Formula & Space group & measured & Functional & Result \\
\hline
ordered Fe$_3$Sn$_{0.5}$Si$_{0.5}$ & P4/mmm, tetragonal & - & r²SCAN & energy above the hull (EAH) 95 meV per atom; crystal binding energy relative to isolated atoms 4.52 eV atom⁻¹; DOS(E$_F$) 0.64 per eV per atom; band value of the electronic specific heat coefficient 6.00 mJ/(mol K²); D$_{calc}$ 7.91 g/cc; formation energy per atom including spin-orbit coupling -0.028 eV atom⁻¹ \\
La$_2$MnN$_4$ & Pnma, orthorhombic & - & r²SCAN & energy above the hull (EAH) 0.0 meV per atom; crystal binding energy relative to isolated atoms 5.48 eV atom⁻¹; DOS(E$_F$) 0.28 per eV per atom; band value of the electronic specific heat coefficient 4.55 mJ/(mol K²); D$_{calc}$ 6.43 g/cc \\
CrMnNbTi & F-43m, cubic & - & r²SCAN & energy above the hull (EAH) 100 meV per atom; crystal binding energy relative to isolated atoms 4.42 eV atom⁻¹; DOS(E$_F$) 0.94 per eV per atom; band value of the electronic specific heat coefficient 8.84 mJ/(mol K²); D$_{calc}$ 7.19 g/cc \\
Al$_8$Au$_4$LaSi & I4/mmm, tetragonal & - & r²SCAN & energy above the hull (EAH) 0.0 meV per atom; crystal binding energy relative to isolated atoms 4.24 eV atom⁻¹; DOS(E$_F$) 0.25 per eV per atom; band value of the electronic specific heat coefficient 8.3 mJ/(mol K²); D$_{calc}$ 7.42 g/cc; formation energy per atom including spin-orbit coupling -0.631 eV atom⁻¹ \\
In$_5$MgPt$_3$ & C2/c, monoclinic & - & r²SCAN & energy above the hull (EAH) 0.0 meV per atom; crystal binding energy relative to isolated atoms 4.06 eV atom⁻¹; DOS(E$_F$) 0.42 per eV per atom; band value of the electronic specific heat coefficient 9.00 mJ/(mol K²); D$_{calc}$ 10.09 g/cc; formation energy per atom including spin-orbit coupling -0.621 eV atom⁻¹ \\
AuFeTe$_4$ & C2/m, monoclinic & - & r²SCAN+rVV10 & energy above the hull (EAH) 53 meV per atom; crystal binding energy relative to isolated atoms 3.16 eV atom⁻¹; DOS(E$_F$) 0.48 per eV per atom; band value of the electronic specific heat coefficient 6.84 mJ/(mol K²); D$_{calc}$ 8.29 g/cc; formation energy per atom including spin-orbit coupling -0.032 eV atom⁻¹ \\
InMnPdRh & I-4m2, tetragonal & - & r²SCAN & energy above the hull (EAH) 0.0 meV per atom; crystal binding energy relative to isolated atoms 4.35 eV atom⁻¹; DOS(E$_F$) 0.16 per eV per atom; band value of the electronic specific heat coefficient 1.52 mJ/(mol K²); D$_{calc}$ 10.06 g/cc \\
Ba$_4$Ir & Fdd2, orthorhombic & - & r²SCAN & energy above the hull (EAH) 8 meV per atom; crystal binding energy relative to isolated atoms 3.26 eV atom⁻¹; DOS(E$_F$) 0.56 per eV per atom; band value of the electronic specific heat coefficient 6.65 mJ/(mol K²); D$_{calc}$ 4.76 g/cc; formation energy per atom including spin-orbit coupling -0.178 eV atom⁻¹ \\
FeMn$_2$Ni$_9$ & P4/mmm, tetragonal & - & r²SCAN & energy above the hull (EAH) 0.0 meV per atom; crystal binding energy relative to isolated atoms 4.60 eV atom⁻¹; DOS(E$_F$) 0.41 per eV per atom; band value of the electronic specific heat coefficient 11.8 mJ/(mol K²); D$_{calc}$ 8.69 g/cc \\
Cl$_2$FeH$_2$O$_2$Yb & Cm, monoclinic & - & r²SCAN+U+rVV10 & energy above the hull (EAH) 105 meV per atom; DOS(E$_F$) 0.60 per eV per atom; band value of the electronic specific heat coefficient 11.36 mJ/(mol K²); D$_{calc}$ 4.86 g/cc; formation energy per atom including spin-orbit coupling -1.743 eV atom⁻¹ \\
O$_5$Se$_2$Ti$_2$Yb$_2$ & C2/m, monoclinic & - & r²SCAN & energy above the hull (EAH) 30 meV per atom; crystal binding energy relative to isolated atoms 5.88 eV atom⁻¹; DOS(E$_F$) 0.65 per eV per atom; band value of the electronic specific heat coefficient 16.9 mJ/(mol K²); D$_{calc}$ 6.64 g/cc; formation energy per atom including spin-orbit coupling -2.933 eV atom⁻¹ \\
Au$_2$Ca$_5$Sb$_5$ & C2/m, monoclinic & - & r²SCAN+rVV10 & energy above the hull (EAH) 53 meV per atom; crystal binding energy relative to isolated atoms 3.67 eV atom⁻¹; DOS(E$_F$) 0.31 per eV per atom; band value of the electronic specific heat coefficient 8.6 mJ/(mol K²); D$_{calc}$ 6.08 g/cc; formation energy per atom including spin-orbit coupling -0.950 eV atom⁻¹ \\
GdPdSb & P63mc & - & r²SCAN & energy above the hull (EAH) 43 meV per atom; crystal binding energy relative to isolated atoms 4.71 eV atom⁻¹; DOS(E$_F$) 0.10 per eV per atom; band value of the electronic specific heat coefficient 0.66 mJ/(mol K²); D$_{calc}$ 9.32 g/cc; formation energy per atom including spin-orbit coupling -1.154 eV atom⁻¹ \\
CaSc$_5$Se$_6$ & C2/m, monoclinic & - & r²SCAN & energy above the hull (EAH) 51 meV per atom; crystal binding energy relative to isolated atoms 4.98 eV atom⁻¹; DOS(E$_F$) 0.50 per eV per atom; band value of the electronic specific heat coefficient 14.3 mJ/(mol K²); D$_{calc}$ 4.84 g/cc \\
TlMo3Se3 & P63/m & Sommerfeld coefficient = 0.91 mJ/(mol K²) for Tl2Mo6Se6 (with about 6% of the Tl missing, from 1.3 to 10 K, by relaxation calorimetry, on a single crystal) & r²SCAN+rVV10 & energy above the hull (EAH) 0.0 meV per atom; crystal binding energy relative to isolated atoms 4.64 eV atom⁻¹; DOS(E$_F$) 0.016 per eV per atom; band value of the electronic specific heat coefficient 0.28 mJ/(mol K²); D$_{calc}$ 7.73 g/cc; formation energy per atom including spin-orbit coupling -0.545 eV atom⁻¹ \\
Mg2RuZn & Imm2 & - & r²SCAN & energy above the hull (EAH) 104 meV per atom; crystal binding energy relative to isolated atoms 2.87 eV atom⁻¹; DOS(E$_F$) 0.46 per eV per atom; band value of the electronic specific heat coefficient 4.28 mJ/(mol K²); D$_{calc}$ 5.70 g/cc \\
CsGeIr & P4/nmm, tetragonal & - & r²SCAN+rVV10 & energy above the hull (EAH) 0.0 meV per atom; crystal binding energy relative to isolated atoms 4.46 eV atom⁻¹; DOS(E$_F$) 0.35 per eV per atom; band value of the electronic specific heat coefficient 2.49 mJ/(mol K²); D$_{calc}$ 6.25 g/cc; formation energy per atom including spin-orbit coupling -0.298 eV atom⁻¹ \\
IrY$_2$Zn & Amm2, orthorhombic & - & r²SCAN & energy above the hull (EAH) 43 meV per atom; crystal binding energy relative to isolated atoms 4.87 eV atom⁻¹; DOS(E$_F$) 0.67 per eV per atom; band value of the electronic specific heat coefficient 6.28 mJ/(mol K²); D$_{calc}$ 8.11 g/cc; formation energy per atom including spin-orbit coupling -0.652 eV atom⁻¹ \\
Lu$_2$O$_7$Rh$_2$ pyrochlore & - & - & r²SCAN & energy above the hull (EAH) 0.0 meV per atom; crystal binding energy relative to isolated atoms 5.87 eV atom⁻¹; DOS(E$_F$) 0.25 per eV per atom; band value of the electronic specific heat coefficient 6.5 mJ/(mol K²); D$_{calc}$ 8.83 g/cc \\
Hf$_2$Ni$_2$Sn & P4$_2$/mnm, tetragonal & - & r²SCAN & energy above the hull (EAH) 30 meV per atom; crystal binding energy relative to isolated atoms 5.64 eV atom⁻¹; DOS(E$_F$) 0.43 per eV per atom; band value of the electronic specific heat coefficient 5.05 mJ/(mol K²); D$_{calc}$ 11.86 g/cc; formation energy per atom including spin-orbit coupling -0.581 eV atom⁻¹ \\
BaCaCuTe$_3$ & Cmcm, orthorhombic & - & r²SCAN+rVV10 & energy above the hull (EAH) 70 meV per atom; crystal binding energy relative to isolated atoms 3.98 eV atom⁻¹; DOS(E$_F$) 0.53 per eV per atom; band value of the electronic specific heat coefficient 7.56 mJ/(mol K²); D$_{calc}$ 5.53 g/cc; formation energy per atom including spin-orbit coupling -1.304 eV atom⁻¹ \\
NbRu3Al2 & P4/mmm & - & r²SCAN & energy above the hull (EAH) 63 meV per atom; crystal binding energy relative to isolated atoms 6.10 eV atom⁻¹; DOS(E$_F$) 0.34 per eV per atom; band value of the electronic specific heat coefficient 4.80 mJ/(mol K²); D$_{calc}$ 8.77 g/cc \\
Hf$_2$PS$_2$ & R-3m, rhombohedral & - & r²SCAN+rVV10 & energy above the hull (EAH) 37 meV per atom; crystal binding energy relative to isolated atoms 6.24 eV atom⁻¹; DOS(E$_F$) 0.27 per eV per atom; band value of the electronic specific heat coefficient 3.15 mJ/(mol K²); D$_{calc}$ 7.36 g/cc; formation energy per atom including spin-orbit coupling -1.625 eV atom⁻¹ \\
BaPt5Sn2 & Immm & - & r²SCAN & energy above the hull (EAH) 124 meV per atom; crystal binding energy relative to isolated atoms 5.16 eV atom⁻¹; DOS(E$_F$) 0.57 per eV per atom; band value of the electronic specific heat coefficient 10.72 mJ/(mol K²); D$_{calc}$ 13.68 g/cc; formation energy per atom including spin-orbit coupling -0.495 eV atom⁻¹ \\
BaIrSi & Cmce, orthorhombic & - & r²SCAN & energy above the hull (EAH) 0.0 meV per atom; crystal binding energy relative to isolated atoms 5.45 eV atom⁻¹; DOS(E$_F$) 0.36 per eV per atom; band value of the electronic specific heat coefficient 2.52 mJ/(mol K²); D$_{calc}$ 7.51 g/cc; formation energy per atom including spin-orbit coupling -0.831 eV atom⁻¹ \\
Sc4Pt3Au & R-3m & - & r²SCAN & energy above the hull (EAH) 13 meV per atom; crystal binding energy relative to isolated atoms 5.76 eV atom⁻¹; DOS(E$_F$) 0.52 per eV per atom; band value of the electronic specific heat coefficient 9.76 mJ/(mol K²); D$_{calc}$ 11.02 g/cc; formation energy per atom including spin-orbit coupling -1.180 eV atom⁻¹ \\
Cr$_4$Cu$_3$Se$_8$ & Imm2, orthorhombic & - & r²SCAN & energy above the hull (EAH) 19 meV per atom; crystal binding energy relative to isolated atoms 3.70 eV atom⁻¹; DOS(E$_F$) 0.30 per eV per atom; band value of the electronic specific heat coefficient 10.6 mJ/(mol K²); D$_{calc}$ 5.84 g/cc \\
AuGaNi & Cmcm, orthorhombic & - & r²SCAN & energy above the hull (EAH) 46 meV per atom; crystal binding energy relative to isolated atoms 3.86 eV atom⁻¹; DOS(E$_F$) 0.40 per eV per atom; band value of the electronic specific heat coefficient 2.85 mJ/(mol K²); D$_{calc}$ 12.38 g/cc; formation energy per atom including spin-orbit coupling -0.227 eV atom⁻¹ \\
Zr3CrMn8 & P1 & - & r²SCAN & energy above the hull (EAH) 81 meV per atom; crystal binding energy relative to isolated atoms 3.91 eV atom⁻¹; DOS(E$_F$) 0.68 per eV per atom; band value of the electronic specific heat coefficient 19.1 mJ/(mol K²); D$_{calc}$ 6.55 g/cc \\
Ca$_2$NaO$_5$Tc & Immm, orthorhombic & - & r²SCAN & energy above the hull (EAH) 75 meV per atom; crystal binding energy relative to isolated atoms 5.23 eV atom⁻¹; DOS(E$_F$) 0.25 per eV per atom; band value of the electronic specific heat coefficient 5.40 mJ/(mol K²); D$_{calc}$ 3.88 g/cc \\
Ag$_3$Cl$_8$Cr & C222, orthorhombic & - & r²SCAN+U+rVV10 & energy above the hull (EAH) 38 meV per atom; DOS(E$_F$) 0.55 per eV per atom; band value of the electronic specific heat coefficient 15.6 mJ/(mol K²); D$_{calc}$ 3.89 g/cc \\
C$_3$Ge$_3$Ti$_4$V$_2$ & C2/c, monoclinic & - & r²SCAN & energy above the hull (EAH) 5 meV per atom; crystal binding energy relative to isolated atoms 5.99 eV atom⁻¹; DOS(E$_F$) 0.48 per eV per atom; band value of the electronic specific heat coefficient 13.4 mJ/(mol K²); D$_{calc}$ 5.97 g/cc \\